{"compound": "CdxPd1−xSe (x = 0.875)", "space_group": "P6_3mc, no. 186", "system": "randomly mixed alloy", "method": "HSE06", "remark": "The cell didn't keep the structure that is given, since its atoms moved up to 1.1 Å from their sites and it was strained by 9%, so its values are those of a distorted form", "computed band-gap energy [eV]": 1.00}
{"compound": "KRbInCuCl6", "space_group": "R-3m, no. 166", "system": "2 + 2 superlattice", "method": "r2SCAN", "remark": "doubtful: the gap is so narrow that the bands may be crossed or inverted", "computed band-gap energy [eV]": 0.11}
{"compound": "Sc6Sn2SiTe3", "space_group": "C2/m, no. 12", "system": "at 1 GPa", "method": "HSEsol+SOC", "computed band-gap energy [eV]": 0.00}
{"compound": "In4N3Sb", "space_group": "R3m", "method": "HSEsol", "computed band-gap energy [eV]": 0.00}
{"compound": "Cs3RbMo2S8", "space_group": "P-3m1, no. 164", "method": "HSE06", "computed band-gap energy [eV]": 2.60}
{"compound": "HgBr2", "space_group": "Cmc21", "system": "at 1.5 GPa", "method": "GW (G0W0@PBE)", "computed band-gap energy [eV]": 3.12, "measured": "HgBr2 (Cmc21) at ambient pressure: band gap = 3.5 eV"}
{"compound": "thulium barium copper oxide", "space_group": "Pmmm, no. 47", "method": "r2SCAN", "remark": "4f levels left out", "computed band-gap energy [eV]": 0.00}
{"compound": "Rb4TeSe", "space_group": "P4/mmm, no. 123", "method": "DD-PBE0", "computed band-gap energy [eV]": 3.67}
{"compound": "SrGe2I6", "space_group": "C2/m, no. 12", "method": "B3LYP", "computed band-gap energy [eV]": 3.37}
{"compound": "Cu2Sc2Se2TeS", "space_group": "P1, no. 1", "method": "r2SCAN0", "computed band-gap energy [eV]": 1.98}
{"compound": "HgZn2SeS2", "space_group": "Cmc21", "method": "HSE06", "computed band-gap energy [eV]": 1.91}
{"compound": "InGa5P5Sb", "space_group": "P3m1, no. 156", "system": "+1.2% biaxial strain in the (0001) plane", "method": "r2SCAN+SOC", "computed band-gap energy [eV]": 0.00}
{"compound": "Ge(SO4)2·2H2O", "space_group": "P2_1/c, no. 14", "method": "HSE06", "computed band-gap energy [eV]": 6.45}
{"compound": "Ba2CdTeO6", "space_group": "R-3", "system": "+3.6% biaxial strain in the (0001) plane, other dimensions held", "method": "DD-RSH-CAM", "computed band-gap energy [eV]": 3.68, "measured": "unstrained Ba2CdTeO6 (I4/m): band gap = 3.3 eV (powder, diffuse reflectance)"}
{"compound": "Hf4Co4Ge7", "space_group": "I4/mmm, no. 139", "method": "HSE06", "computed band-gap energy [eV]": 0.00}
{"compound": "Rb2KAmCl6", "space_group": "R-3m, no. 166", "method": "HSE06", "computed band-gap energy [eV]": 3.07}
{"compound": "lithium hexachlorohafnate", "space_group": "R-3, no. 148", "system": "-3% uniaxial strain along [11-20], other dimensions held", "method": "DD-r2SCANH", "computed band-gap energy [eV]": 7.25}
{"compound": "delta-AuSn", "space_group": "P6_3/mmc, no. 194", "system": "-1.5% uniaxial strain along [0001]", "method": "HSE06", "computed band-gap energy [eV]": 0.00, "measured": "unstrained AuSn (B8_1, P63/mmc): band gap = 0 eV (a metal, no gap)"}
{"compound": "Rb2CaCdSb2", "space_group": "Ibam", "method": "HSE06", "computed band-gap energy [eV]": 1.73}
{"compound": "Ca2CrVO7", "space_group": "Cm, no. 8", "method": "HSE06", "computed band-gap energy [eV]": 2.27}
{"compound": "pyrochlore lutetium dititanate", "method": "HSE06", "computed band-gap energy [eV]": 4.35}
{"compound": "Mo2IrSi3", "space_group": "P4/mmm, no. 123", "method": "HSE06", "computed band-gap energy [eV]": 0.00}
{"compound": "Rb5GeP3", "space_group": "Pnma", "method": "r2SCAN+rVV10", "computed band-gap energy [eV]": 0.98}
{"compound": "Fe2Co2Ni5", "space_group": "C2/m", "method": "r2SCAN", "computed band-gap energy [eV]": 0.00}
{"compound": "Cs3LiF4", "space_group": "C2/m, no. 12", "method": "HSE06", "computed band-gap energy [eV]": 7.78}
{"compound": "LaPd4Al", "space_group": "Cmmm", "method": "r2SCAN", "computed band-gap energy [eV]": 0.00}
{"compound": "TlEuBr3", "space_group": "Cmcm, no. 63", "method": "HSE06", "computed band-gap energy [eV]": 2.62}
{"compound": "Am2O(PO4)2", "space_group": "Cmce", "method": "r2SCAN", "computed band-gap energy [eV]": 0.76}
{"compound": "Hf2PtSSe5", "space_group": "P3m1", "method": "DD-r2SCANH", "computed band-gap energy [eV]": 1.00}
{"compound": "Ag2HgSiSe4", "space_group": "I-42m", "method": "r2SCAN", "computed band-gap energy [eV]": 0.29}
{"compound": "AlSiTe3", "space_group": "C2/m, no. 12", "system": "+1% biaxial strain in the (001) plane", "method": "TASK", "computed band-gap energy [eV]": 2.13}
{"compound": "pyrochlore Y2V2O7", "system": "+2.25% biaxial strain in the (111) plane", "method": "r2SCAN", "computed band-gap energy [eV]": 0.00}